Calculated properties

When triclinic CaY2MoO6 in #1 is calculated with HSE06 hybrid DFT, the electronic permittivity is 4.00, the refractive index is 2.00, the birefringence is 0.080, the reflectance below the gap is 0.111 and the electronic polarisability is 16.3 Å³ per formula unit.
When monoclinic Ca3YPu2N6 in #12 is calculated with r2SCAN meta-GGA, the formation energy is -1.48 eV/atom.
When Sr2CaMgCl8 in Cmmm (+2% biaxial strain in the (100) plane) is calculated with HSE06 hybrid DFT, the longest distance from Cl to its first shell of neighbours is 2.984 Å and the strain normal to the (100) plane is -1.089 %.
When hexagonal Y2Ni6Ge3 in #189 is calculated with r2SCAN meta-GGA, the nearest neighbours (Ni–Ge) is 2.34 Å, the nearest neighbours (Ni–Ni) is 2.36 Å and the nearest neighbours (Y–Ni) is 2.90 Å.
We ran MS2 on demicheleite-(Cl) (BiSCl) and found that its lattice constant a is 7.636 Å, its lattice constant b is 3.954 Å and its lattice constant c is 10.765 Å. In the lab, BiSCl (Pnma) shows a = 7.75, b = 3.994, c = 9.976 Å (powder X-ray diffraction, on the paper's own axes).
We ran r2SCAN+U on monoclinic Bi2CoO5 in #15 and found that its electrons per atom (filled shells, O 2p) is 5.0 and its band centre from the valence band top (filled shells, O 2p) is -3.08 eV.
When monoclinic Mn2HfSe6 in #12 is calculated with r2SCAN+rVV10, the mean phonon frequency (Mn) is 211 cm-1, the mean phonon frequency (Hf) is 102 cm-1 and the mean phonon frequency (Se) is 149 cm-1.
We ran SevenNet-l3i5 (machine-learned potential) on tetragonal MnFeAl4 in #123 (remark: without LO-TO splitting) and found that its highest zone-center phonon is 382 cm-1.
When C on As's site next to a vacancy of Al in zinc-blende AlAs in F-43m is calculated with HSE06 hybrid DFT (remark: C_As–v_Al can rearrange into a lower defect), the net spin moment (charge -3) is 1 μB.
When orthorhombic MnRh in #51 is calculated with optB88-vdW, the density of states within about 0.4 eV of the Fermi level is 1.043 states/eV per atom and the largest spin moment on one atom is 2.360 μB. In experiments on MnRh (tetragonal CuAu (L1_0) type, P4/mmm), the ordered moment is 2.3 μB (for Mn, 77 K, neutron diffraction).
We ran r2SCAN meta-GGA on monoclinic La2N2S in #15 and found that its field gradient Vzz (La) is -10.6 ×10²¹ V/m², its field gradient's asymmetry (La) is 0.85, its quadrupole coupling size (La) is 52.8 MHz, its highest NQR line (La) is 10.4 MHz, its field gradient Vzz (N) is 5.11 ×10²¹ V/m² and its field gradient's asymmetry (N) is 0.24.
We ran r2SCAN meta-GGA on the (10-10) trigonal Hf2(CN2)N2 surface in #164 (outermost layer half a plane of CN2, subsurface HfN) and found that its empty surface states below conduction bottom is 0.68 eV and its tensile surface stress averaged over directions is 1.2 N/m.
When tetragonal Zr2NiIr2CuAl2 in #115 is calculated with r2SCAN meta-GGA, the mean Bader charge (Zr) is 1.67 e, the mean Bader charge (Ni) is -0.60 e, the mean Bader charge (Ir) is -2.74 e, the mean Bader charge (Cu) is -0.53 e and the mean Bader charge (Al) is 1.63 e.
We ran r2SCAN + spin-orbit coupling on n-type conduction in rhombohedral Ba2Sr(AsO4)2 in #166 and found that its Seebeck coefficient at 900 K (doping 1e+18 per cm³) is -530 μV/K, its Seebeck coefficient at 900 K (doping 1e+19 per cm³) is -334 μV/K and its Seebeck coefficient at 900 K (doping 1e+20 per cm³) is -152 μV/K.
We ran r2SCAN meta-GGA on PdPt8Al2 in C2/m and found that its absorption of a small sphere in water (400 to 700 nm) is 15 μm²/μm³ and its absorption of a small sphere in water (700 to 1350 nm) is 3.0 μm²/μm³.
When cubic Y3Cu3Sb4 in #220 is calculated with r2SCAN shifted to the HSE06 gap, the refractive index at long wavelengths is 4.57, the electronic permittivity is 20.8, the refractive index at 589 nm is 5.16, the onset of direct absorption at 1 per μm is 0.81 eV, the computed onset above band gap is 0.18 eV and the onset of direct absorption at 10 per μm is 1.41 eV.
When tetragonal Tb5Au2Bi in #140 is calculated with r2SCAN meta-GGA, the bulk modulus is 66 GPa.
We ran HSE06 + spin-orbit coupling on orthorhombic Au3NbTe2Se2 in #35 and found that its undoped Seebeck coefficient (a, 900 K) is 634 μV/K, its undoped Seebeck coefficient (b, 900 K) is 659 μV/K and its undoped Seebeck coefficient (c, 900 K) is 486 μV/K.
When a SiC(110) [F-43m]/BeO(11-20) stack is calculated with r2SCAN+rVV10, the work of separation is 0.748 J/m², the shortest distance across is 1.68 Å and the interface dipole is 1.43 eV.
We ran r2SCAN meta-GGA on A15 Mo3Si in #223 and found that its formation energy is -0.33 eV/atom. In the lab, it shows a formation enthalpy of -116.4 kJ/mol (298 K, Knudsen effusion).
When tetragonal Hf2N2Te in #137 is calculated with derived from a search for surface states (r2SCAN), the share of the crystal's semilocal gap that the face keeps is 92 %.
We ran r2SCAN+rVV10 on Sr5CaBi4 in C2/m and found that its colour CIELAB (L*) is 68, its colour CIELAB (a*) is -1, its colour CIELAB (b*) is -2 and its colour CIELAB (C*) is 2.
We ran r2SCAN shifted to the HSE06 gap + spin-orbit coupling on Fr2PbBr2Cl2 in I4/mmm and found that its refractive index at long wavelengths is 1.89, its electronic permittivity is 3.57, its refractive index at 589 nm is 2.03, its birefringence at long wavelengths is 0.015, its birefringence at 589 nm is 0.057 and its onset of direct absorption at 1 per μm is 2.33 eV.
We ran r2SCAN meta-GGA on tetragonal HfPd5In4 in #123 and found that its shear modulus is 38.3 GPa, its Young's modulus is 105 GPa, its Poisson ratio is 0.37, its density is 11 g/cm³, its hydrostatic bulk modulus is 132 GPa and its universal anisotropy index is 0.93.